HSE06 hybrid DFT run on interfacial Ni_Ti in the C49-TiSi2(021)/Si(110) contact, 1.19×10¹⁴ per cm² (remark: another sort of site lies lower; a nearly equal site gives another shift; the contact is strongly strained; an idealized interface; the same calculation in r2SCAN failed its lab check) finished: ΔE_seg from C49-TiSi2 = -1.19 eV
r2SCAN+rVV10 run on Sr2BiSbSe5 (Cmc21) finished: average partial charge on strontium by Bader partitioning = 1.54 e, average partial charge on bismuth by Bader partitioning = 1.14 e, average partial charge on antimony by Bader partitioning = 0.93 e, average partial charge on selenium by Bader partitioning = -1.03 e
r2SCAN meta-GGA run on KTl2Br3 (Immm) finished: length of lattice vector a = 4.699 Å, b = 6.653 Å, c lattice constant = 14.18 Å, calculated density = 5.153 g/cm3, average nearest-neighbor distance = 3.309 Å, mean Tl–neighbor distance (6 nearest neighbors) = 3.344 Å
r2SCAN meta-GGA run on Ge3 Ta2 Ti3 (P6_3/mcm) finished: average Bader volume per Ti atom = 12.5 Å³, average Bader volume per Ta atom = 15.6 Å³, average Bader volume per Ge atom = 21.5 Å³
r2SCAN meta-GGA run on lithium copper pyrophosphate (C2/c) finished: n-type DOS effective mass = 16 m0, conduction-band effective DOS at 300 K = 1.6e+21 cm⁻³, ΔE to next CB (same spin) = 3.06 eV, hole effective mass = 16 m0, DOS effective mass m*_DOS (holes) = 13 m0, NV (300 K) = 1.2e+21 cm⁻³
DSH run on wurtzite indium phosphide finished: calculated minimum vertical band gap = 1.423 eV; vs experiment: InP (P63mc): band gap 1.42 eV (nanostructure, 300 K, photoluminescence)
r2SCAN+rVV10 run on Bi2 Cu1 Sr6 (P-62m) finished: average Bader volume per Sr atom = 25.3 Å³, average Bader volume per Cu atom = 61.2 Å³, average Bader volume per Bi atom = 61.5 Å³
r2SCAN meta-GGA run on Al1 C1 Mo2 (R3m) finished: a-axis resistivity at 300 K = 13 μΩ·cm, electrical resistivity along the c axis at 300 K = 35 μΩ·cm
linear response in r2SCAN run on Ga3 La2 Pt4 (Cmce) finished: electron-phonon mass enhancement parameter λ = 1.13
HSE06 hybrid DFT run on (2,2'-bipyridine)tetrachloroplatinum(IV) (P-1) finished: calculated minimum vertical gap between the valence and conduction bands = 3.67 eV, bandgap calculated with spin–orbit coupling (SOC) = 3.43 eV, calculated Eg^dir (with SOC) = 3.43 eV
HSE06 hybrid DFT run on zinc oxide, silver substituting for zinc (Ag_Zn) finished: emission bandwidth at 300 K for electron capture by a center of charge 0 = 0.56 eV
HSE06 hybrid DFT run on LiNdBe2H8 (P-3) (remark: 4f levels left out) finished: calculated band gap = 3.95 eV
DFT (PBEsol) run on Ba1 Bi1 Li1 (P4/nmm) finished: bulk modulus K = 30 GPa
r2SCAN+rVV10 shifted to the HSE06 gap run on Ca1 Te4 Y2 (P2/m) finished: calculated optical absorption onset relative to Eg = 1.24 eV, E_onset (direct absorption, α = 10/μm) = 2.61 eV, coefficient of direct absorption for 589 nm light = 0.087 per μm, ideal solar cell efficiency η (thickness L = 0.5 μm, direct absorption) = 6.7 %
r2SCAN+rVV10 run on Ba1 Cl8 Fr6 (Fm-3m) finished: average Bader volume per Fr atom = 44.7 Å³, average Bader volume per Ba atom = 27.5 Å³, average Bader volume per Cl atom = 39.0 Å³
r2SCAN meta-GGA run on Ga2 Mg1 N4 Sn1 (I-42m) finished: stiffness coefficient c11 = 221 GPa, stiffness coefficient c12 = 132 GPa, stiffness coefficient c13 = 133 GPa, stiffness coefficient c33 = 236 GPa, stiffness coefficient c44 = 123 GPa, stiffness coefficient c66 = 127 GPa
r2SCAN+rVV10 run on Ba2 Mg1 Rh1 (R3m) finished: formation energy per atom = -0.17 eV atom⁻¹
r2SCAN meta-GGA run on Fe5 Pt1 Rh4 (P4/mmm) finished: bandgap calculated with spin–orbit coupling (SOC) = 0.00 eV
HSE06+SOC run on Ca1 O4 Sr1 (C2), negative charge carriers (e⁻) finished: Seebeck coefficient (1e+18 cm⁻³ doping, 600 K) = -700 μV K⁻¹, Seebeck coefficient (1e+19 cm⁻³ doping, 600 K) = -502 μV K⁻¹, Seebeck coefficient (1e+20 cm⁻³ doping, 600 K) = -306 μV K⁻¹, Seebeck coefficient (1e+21 cm⁻³ doping, 600 K) = -126 μV K⁻¹
r2SCAN meta-GGA run on Pd6 Ti1 Tl1 (P4/mmm) finished: volume = 15.7 Å3/atom
r2SCAN+rVV10 run on MgAl2S4/MgAl2Se4 van der Waals heterostructure finished: interfacial binding energy (Eb) = 11.9 meV/Å², interface spacing = 3.58 Å, interfacial dipole = -0.00300 eV
r2SCAN+rVV10 run on Cr1 Cs1 Cu1 Se2 Te1 (P2_1/m) finished: spin polarisation of the current = -4 %
r2SCAN with hybrid band edges run on amorphous Si0.9Sr0.1O1.9 on GaN (remark: a learned potential made the glass) finished: valence-band offset ΔEv (barrier for holes) = 1.366 eV
r2SCAN+U run on Ca4 Mn1 O5(310) surface (I4/m) finished: specific surface energy = 0.77 J/m2